Calculated properties

We ran DFT (LDA) on NbAs (P-6m2) and found that its volume is 17 Å³/atom. In experiments on NbAs (I41md), the volume is 17.39 Å³/atom (diffraction). When Ti2WGe2 (P4/mbm) is calculated with DFT-r2SCAN, the volume is 15 Å³/atom.